Within DFT-r2SCAN, N4Nb3Ta (space group C2/m) is found to have a unit cell dimension a of 10.32 Å, a lattice constant b of 3.096 Å, a cell parameter along the c axis of 5.478 Å, a density ρ of 9.914 g/cm3, an average nearest-neighbor distance ⟨dNN⟩ of 2.154 Å and a β (conventional cell) of 99.33 degrees.
AgCo2Ta (space group P4/mmm) was studied in DFT-PBEsol, where its unit cell dimension a equals 3.955 Å, its cell parameter along the c axis equals 3.354 Å, its density ρ equals 12.87 g/cm3 and its average nearest-neighbor distance ⟨dNN⟩ equals 2.593 Å.
Within DFT-PBE, MoNTa (space group P4/nmm) is found to have a unit cell dimension a of 3.094 Å, a cell parameter along the c axis of 7.841 Å, a density ρ of 12.87 g/cm3, an average nearest-neighbor distance ⟨dNN⟩ of 2.194 Å and a shortest interatomic distance of 2.185 Å. Experimentally, it has a = 3.081, c = 7.8 Å (diffraction).
Within DFT-PBEsol, β′-AuZn is found to have a unit cell dimension a of 3.128 Å, a density ρ of 14.23 g/cm3, an average nearest-neighbor distance ⟨dNN⟩ of 2.709 Å, a minimum first-shell coordination distance d_min of Au of 2.709 Å and a maximum first-shell Au–neighbour separation r_max of 2.709 Å. When it is measured, a = 3.157 Å (CsCl type).
InTe (space group Fm-3m) (at 6 GPa) was studied in DFT-PBE, where its unit cell dimension a equals 6.055 Å, its density ρ equals 7.255 g/cm3, its average nearest-neighbor distance ⟨dNN⟩ equals 3.027 Å, its minimum first-shell coordination distance d_min of Te equals 3.027 Å, its maximum first-shell Te–neighbour separation r_max equals 3.027 Å and its ΔV/V0 equals -10.68 %. Measurements on InTe (I4/mcm) at ambient pressure find a density of 6.29 g/cm³ (298 K). Measurements on InTe (NaCl type, Fm-3m) find a = 6.154 Å (metastable, retained from high pressure, X-ray powder diffraction).
Within DFT-PBEsol, gamma-CuTi (space group P4/nmm) is found to have a unit cell dimension a of 3.078 Å, a cell parameter along the c axis of 5.835 Å, a density ρ of 6.694 g/cm3 and an average nearest-neighbor distance ⟨dNN⟩ of 2.565 Å. Experiment gives CuTi (P4/nmm) a = 3.118, c = 5.921 Å (θ-CuTi). Experiment gives CuTi (amorphous) a density of 6.25 g/cm³.
TiNiSb (space group F-43m) was studied in DFT-PBEsol, where its unit cell dimension a equals 5.874 Å, its density ρ equals 7.483 g/cm3 and its average nearest-neighbor distance ⟨dNN⟩ equals 2.543 Å. In the lab, TiNiSb (F-43m) shows a = 5.878 Å (diffraction).
Within DFT-PBEsol, zinc-blende CdS (space group F-43m) is found to have a unit cell dimension a of 5.835 Å, a density ρ of 4.832 g/cm3 and an average nearest-neighbor distance ⟨dNN⟩ of 2.526 Å. In experiments on it, a = 5.82 Å (zincblende, 300 K) and the density is 4.82 g/cm³ (cubic).